First-principles data

Formula & Symmetry & experiment & Theory & Theoretical band gap Eg [eV] \\
\hline
BaMnRuAs2 & I-4m2, no. 119 & - & DFT (r2SCAN) & 0.00 \\
Ba3SrBi2O9 & P-3m1 & - & hybrid DFT (HSE06) & 1.49 \\
magnesium metaphosphate & C2/c, no. 15 & - & hybrid DFT (HSE06) & 7.78 \\
WMoS4 & Amm2 & WMoS4 (alloy, P63/mmc): band gap 1.4 eV (photoluminescence at ambient conditions) & DFT (r2SCAN) & 1.13 \\